cotunnite-type lead(II) bromide; rev-vdW-DF2; mass per unit volume 6.64 g/cm³; decomposition energy ΔEd (compound minus competing phases) -343 meV atom⁻¹; vs measured: density = 6.667 g/cm³
CdTe (cadmium telluride), at 4 gigapascals; PBEsol (remark: without LO-TO splitting); highest Γ-point phonon frequency 163 cm^-1; vs measured: CdTe (F-43m) at ambient pressure: highest zone-centre phonon = 141 cm⁻¹ (Raman scattering)